[r2SCAN meta-GGA] Cr4As3P in Pmm2: net spin moment = 0.00 Bohr magnetons per atom
[r2SCAN+rVV10] Fm-3m Th(110) on Pnma Sr3GeO(100): minimum atom–atom distance between film and substrate = 3.21 Å, potential step due to the interface dipole = 1.21 eV
[r2SCAN+SOC] CI3F3Si in #12 (remark: doubtful: it includes the strain energy of another functional's geometry): formation energy = -1.18 eV per atom
[DFT-LDA] BN in Fmm2, +1.8% shear strain between [001] and [010]: min. optical phonon freq. at Γ (imag. as negative) = 730.4 cm⁻¹
[r2SCAN meta-GGA] La3YPd12 in #123: La 5d orbital occupancy per atom = 2.2, DOS-weighted average of E − EF over occupied La 5d states = -2.97 eV, La 4f orbital occupancy per atom = 0.3, DOS-weighted average of E − EF over occupied La 4f states = -2.45 eV, Y 4d orbital occupancy per atom = 1.9, DOS-weighted average of E − EF over occupied Y 4d states = -2.81 eV
[r2SCAN+rVV10] RbNaSe3 in Cmc21: Rb 4p orbital occupancy per atom = 6.0, centre of gravity of the occupied Rb 4p states with respect to the top of the valence band = -10.88 eV, Se 4p orbital occupancy per atom = 4.5, centre of gravity of the occupied Se 4p states with respect to the top of the valence band = -2.27 eV
[r2SCAN meta-GGA] TaPd2Au2 in C2/m: average volume of tantalum atoms by Bader partitioning = 13.0 Å3, average volume of palladium atoms by Bader partitioning = 15.8 Å3, average volume of gold atoms by Bader partitioning = 17.9 Å3
[HSE06 hybrid DFT] LaZnSi in P-6m2: calculated E_gap = 0.00 eV
[GLLB-SC] Ba4SSe3 in P4/mmm (remark: doubtful): effective mass of electrons = 0.44 m₀
[HSEsol] γ′-trinickel aluminide in #221: spin magnetic moment μS on the nickel atom = 0.55 Bohr magnetons; vs experimental value: ordered moment = 0.075 μB (cubic Cu3Au type (L1_2), for Ni, magnetisation)
[PBEsol+DMFT] copper(II) hexafluorozirconate in #148: largest persistent d-electron local moment in the paramagnet = 0.959 Bohr magnetons, largest instantaneous d-shell magnetic moment = 0.981 Bohr magnetons
[r2SCAN shifted to the HSE06 gap] Ca11(CN2)2N6 in #136: long-wavelength limit of the optical refractive index n∞ = 2.23, electronic contribution to the dielectric constant = 4.96, index of refraction n for 589 nm light = 2.45, birefringence Δn at long wavelengths = 0.168, birefringence at a wavelength of 589 nm = 0.288, lowest photon energy with direct absorption coefficient α_dir ≥ 1 μm⁻¹ = 2.29 eV
[r2SCAN+rVV10] amorphous 37B2O3-42.5SiO2-20.5TiO2 (mol%) (remark: a learned potential made the glass): harmonic heat capacity at 100 K = 0.298 kJ/(kg K), harmonic heat capacity at 150 K = 0.446 kJ/(kg K), harmonic heat capacity at 200 K = 0.574 kJ/(kg K), harmonic heat capacity at 250 K = 0.685 kJ/(kg K), harmonic heat capacity at 300 K = 0.780 kJ/(kg K), harmonic heat capacity at 400 K = 0.931 kJ/(kg K)
[r2SCAN meta-GGA] (10-10) hexagonal zinc monosulfide surface: surface energy = 0.50 J m-2
[r2SCAN+U] (001) SrFeF5 surface in #14, F termination above F and F: surface energy = 0.38 J m-2
[r2SCAN meta-GGA] SnSi2S6 in #15: 1D u_rms(Sn) at 0 K = 0.041 Å, 1D u_rms(Si) at 0 K = 0.050 Å, 1D u_rms(S) at 0 K = 0.059 Å
[r2SCAN meta-GGA] Co3Si in #225: net spin moment = 1.07 Bohr magnetons per atom
[r2SCAN meta-GGA] BaLa2BeO5 in P21/c: mean atomic volume = 14.1 A^3/atom; vs experimental value: volume = 14.01 Å³/atom (diffraction)
[r2SCAN+D3(BJ)-ATM] 2H-gallium monosulfide: mean atomic volume = 21.7 A^3/atom; vs experimental value: volume = 21.57 Å³/atom (diffraction)
[r2SCAN shifted to the HSE06 gap] Li2LaAlH8 in #2: long-wavelength limit of the optical refractive index n∞ = 2.14, electronic contribution to the dielectric constant = 4.56, index of refraction n for 589 nm light = 2.25, birefringence Δn at long wavelengths = 0.123, birefringence at a wavelength of 589 nm = 0.151, Abbe number = 13
[r2SCAN with spin–orbit coupling] AsS2 in #5: 900 K conductivity-to-relaxation-time ratio (undoped) = 9.1e-05 ×10¹⁸ per Ω m s
[r2SCAN meta-GGA] CsPdAlF6 in Pnma, at 300 K: κph = 1.2 W/m·K, κL (isotopically pure) = 1.2 W/m·K, lattice thermal conductivity of a polycrystal with 100 nm grains = 1.1 W/m·K, lattice thermal diffusivity αL = 0.53 mm²/s, volumetric specific heat at constant volume = 2.24 MJ/(m³ K), heat-capacity-weighted anharmonic phonon linewidth as a percentage of frequency = 5.2
[r2SCAN meta-GGA] Ba2Rh4InSn3 in #115: Re(ε) at 633 nm = -2.1, imaginary part of the dielectric function at 633 nm = 17
[r2SCAN meta-GGA] Mg7Zn in #139: Im ε_inter at ħω = 0.5 eV = 120, Im ε_inter at ħω = 0.75 eV = 92, Im ε_inter at ħω = 1 eV = 50, Im ε_inter at ħω = 1.25 eV = 38, Im ε_inter at ħω = 1.5 eV = 20, Im ε_inter at ħω = 2 eV = 8.2